Q: What does PBEsol, quasi-harmonic to first order, at constant pressure give for Y2PaC2H3 [R-3m]?
A: The Cp at 300 K (PBEsol) is 130.4 J/(mol K).

Q: What does a learned potential, harmonic, on a structure that the potential relaxed and DFT didn't give for RbNaSiO3 [P21]?
A: The ZPE (MLIP) is 70.9 meV/atom and the MLIP vibrational entropy S_vib at 298 K is 137.4 J/(mol K).

Task: estimate the a learned potential, quasi-harmonic to first order, at constant pressure, on a structure that the potential relaxed and DFT didn't result for Ca2La2Sb3 [I2_13].
Answer: constant-pressure heat capacity at 300 K from a machine-learning potential 172.9 J/(mol K)

Q: What does PET-OMAD, anharmonic (SCPH), at 300 K (on a structure that the potential relaxed and DFT didn't) give for beta-silver bismuth diselenide (AgBiSe2) (temperature: 300)?
A: The MLIP-based SCPH volume V at T = 300 K is 24.16 Å3/atom and the lattice vibrational entropy at T = 300 K (SCPH, ML force field) is 192.0 J/(mol K).
As measured, AgBiSe2 (R-3m) has a volume of 24.77 Å³/atom (diffraction). As measured, AgBiSe2 (P-3m1) has a standard entropy of 205 J/(mol K) (298 K, EMF).